{"formula": "SrCrO4", "sg": "P21/c", "xc": "vdW-DF3-opt2", "theoretical band-gap energy [eV]": 2.74, "expt.": "band gap 2.44 eV (powder, UV-visible diffuse reflectance)"}
{"formula": "NiPb26S27", "sg": "R3m, rhombohedral", "xc": "r²SCANh", "theoretical band-gap energy [eV]": 1.02}
{"formula": "BiNbSb2Te6", "sg": "P31m, trigonal", "xc": "r²SCAN+rVV10", "theoretical band-gap energy [eV]": 0.00}
{"formula": "ordered Cd0.2Hg0.8S0.4Se0.6", "sg": "Imm2, orthorhombic", "xc": "mBEEF", "theoretical band-gap energy [eV]": 0.00}
{"formula": "FSSr", "sg": "Cmce, orthorhombic", "xc": "GW (G0W0 from r²SCAN)", "theoretical band-gap energy [eV]": 3.88}
{"formula": "Br4Rb2Se", "sg": "I4/mmm, tetragonal", "case": "biaxially strained by -1% in the (110) plane", "xc": "GW (G0W0 from PBE)", "theoretical band-gap energy [eV]": 3.79}
{"formula": "AcAs4K2LaLi4", "sg": "C2/m, monoclinic", "xc": "GGA-PBEsol", "theoretical band-gap energy [eV]": 0.99}
{"formula": "AlGa2P3", "sg": "I-4m2, tetragonal", "case": "biaxially strained by +2% in the (001) plane", "xc": "HSE", "theoretical band-gap energy [eV]": 2.06}
{"formula": "Li2S6Sc2Zr", "sg": "C2/m, monoclinic", "xc": "HSE", "theoretical band-gap energy [eV]": 2.22}
{"formula": "O8SnTiZr2", "sg": "P2, monoclinic", "xc": "HSE", "theoretical band-gap energy [eV]": 4.62}
{"formula": "Co3Ga16Gd4", "sg": "P4/mmm, tetragonal", "xc": "r²SCAN", "theoretical band-gap energy [eV]": 0.00}
{"formula": "Ba3Cs2O14P4", "sg": "P2_12_12_1, orthorhombic", "xc": "BEEF-vdW", "theoretical band-gap energy [eV]": 4.84}